Computed values

When Sr5Sb2O2 (Pbam) is calculated with r²SCAN+rVV10, the net magnetic moment μ is 0.00 μB per atom. When fcc Ir (Fm-3m) is calculated with DFT (PBE), the mean atomic volume is 14.4 A^3/atom. Measurements on Ir (Fm-3m) find a volume of 14.15 Å³/atom (diffraction). When LuNiSi (Pnma) is calculated with DFT (r2SCAN), the formation energy per atom is -0.87 eV atom⁻¹. We ran DFT (r2SCAN) on RaBaFeWO6 (I-4m2) and found that its net magnetic moment μ is 0.00 μB per atom. We ran DFT (r2SCAN) on Cu3Au-type ScIr3 and found that its formation energy per atom is -0.66 eV atom⁻¹. We ran DFT (PBE) on EuPd3 (Pm-3m) and found that its net magnetic moment μ is 1.62 μB per atom. We ran DFT (r2SCAN) on Hg2SnF4 (I4/mmm) and found that its D_calc is 6.06 g/cm³, its formation energy ΔEcp relative to the most competing phases is 73 meV per atom, its E_coh is 2.93 eV atom⁻¹ and its electronic density of states at the Fermi level N(EF) is 0.09 per eV per atom. When GdTl8Ge (Cmcm) is calculated with DFT (r2SCAN), the D_calc is 10.78 g/cm³, the formation energy ΔEcp relative to the most competing phases is 37 meV per atom, the E_coh is 2.60 eV atom⁻¹ and the electronic density of states at the Fermi level N(EF) is 0.48 per eV per atom. When ZnCS3 (R-3c) is calculated with MACE-MPA-0+D3(BJ) (machine-learned potential), the softest optical mode frequency at q = 0 (negative if unstable) is -31.05 cm-1. We ran MACE-MPA-0+D3(BJ) (machine-learned potential) on a sheet of Bi2Te3 (R-3m) (3 layers) and found that its cleavage energy is 0.48 J/m2. We ran DFT (r2SCAN) on B2 ScAl (Pm-3m) and found that its D_calc is 3.12 g/cm³, its E_coh is 4.28 eV atom⁻¹ and its electronic density of states at the Fermi level N(EF) is 0.36 per eV per atom. When Ag2MgF4 (I4/mmm) is calculated with DFT (r2SCAN), the mean refractive index change per unit pressure is 3.65 10⁻³ per GPa, the highest photoelastic stress coefficient is 5.76 per TPa, the largest longitudinal-mode acousto-optic figure of merit is 2.50 10⁻¹⁵ s³/kg and the highest value of the Brillouin figure n⁷p²/(ρv) is 43.1 10⁻⁹ m² s/kg. We ran PET-OMAD-S (machine-learned potential) on chalcopyrite AgInTe2 and found that its Hill-averaged shear modulus GH is 16.06 GPa, its E_VRH is 42.51 GPa, its elastic stiffness c11 is 53.20 GPa, its elastic stiffness c12 is 33.62 GPa, its elastic stiffness c13 is 33.41 GPa and its elastic stiffness c33 is 53.67 GPa. When CaCdN (P4/nmm) is calculated with DFT (r2SCAN), the D_calc is 5.25 g/cm³, the formation energy ΔEcp relative to the most competing phases is 42 meV per atom, the E_coh is 3.18 eV atom⁻¹ and the electronic density of states at the Fermi level N(EF) is 0.42 per eV per atom. We ran PBE, from the optical spectrum on YSiI (P-3m1) (wavelength: 633, thickness: 10) and found that its conduction-electron plasma energy is 3.73 eV. We ran r²SCAN+rVV10 on K2AlHTe2 (Ibam) and found that its mean atomic volume is 35.4 A^3/atom.